Calculated properties

wurtz-stannite Ag₂CdGeS₄
functional: r2SCAN+rVV10
remark: without LO-TO splitting
highest Γ-point phonon frequency: 391 cm-1

Cu3 Pd3 Sn2 (P6̄m2, No. 187)
functional: r2SCAN meta-GGA
remark: without LO-TO splitting
highest Γ-point phonon frequency: 216 cm-1

Nowotny–Juza lithium zinc nitride
functional: DFT-LDA
remark: without LO-TO splitting
highest Γ-point phonon frequency: 497 cm-1

cubic indium monophosphide (F4̄3m, No. 216), +2% [111] uniaxial strain
functional: DFT-LDA
remark: without LO-TO splitting
highest Γ-point phonon frequency: 302 cm-1
experiment: InP (F-43m): highest zone-centre phonon = 304 cm⁻¹ (at room temperature, by Raman scattering, on a single crystal)

NaOH (Pbcm)
functional: HSE06 hybrid DFT
remark: without LO-TO splitting
highest Γ-point phonon frequency: 3804 cm-1

Cs1 F6 Hf1 Rb1 (F4̄3m, No. 216)
functional: r2SCAN meta-GGA
remark: without LO-TO splitting
highest Γ-point phonon frequency: 589 cm-1

Pt1 Se3 Sr4 (Pm3̄m, No. 221)
functional: r2SCAN+rVV10
remark: without LO-TO splitting
highest Γ-point phonon frequency: 159 cm-1

MgZn2S3 (I-4m2)
functional: DFT (PBEsol)
remark: without LO-TO splitting
highest Γ-point phonon frequency: 386 cm-1